DFT results

rhombohedral Sb2Te3
functional: r2SCAN+rVV10
bulk modulus: 31 GPa
experiment: bulk modulus 36.1 GPa (alpha, rhombohedral, powder, equation of state from earlier experiments)

cubic ordered Hf0.5Zr0.5Co2 in F-43m
functional: r2SCAN
bulk modulus: 175 GPa

monoclinic FeTi2SbO8 in C2/m
functional: r2SCAN+U
bulk modulus: 216 GPa

trigonal Bi2Se in P-3m1
functional: r2SCAN+rVV10
bulk modulus: 37 GPa

tetragonal TiGaAlGe in P4/nmm
functional: LDA
bulk modulus: 123 GPa

V3W3B8 in Pmm2
functional: r2SCAN
bulk modulus: 320 GPa

tetragonal NaIn3P2S2 in P-4m2
functional: PET-OMAD-S (machine-learned potential)
bulk modulus: 46 GPa

InZr4TiN4 in Cm
functional: PET-OMAD-S (machine-learned potential)
bulk modulus: 173 GPa

trigonal TaMoCo8Al2 in P3m1
functional: SevenNet-l3i5 (machine-learned potential)
bulk modulus: 202 GPa

trigonal Pb3Ge3S2Se4 in P-3m1
functional: PET-OMat-S (machine-learned potential)
bulk modulus: 51 GPa

rhombohedral Mn3TeO6 in R-3
functional: r2SCAN+U
bulk modulus: 130 GPa

hexagonal Cd5(PO4)3Cl in P63/m
functional: r2SCAN
bulk modulus: 100 GPa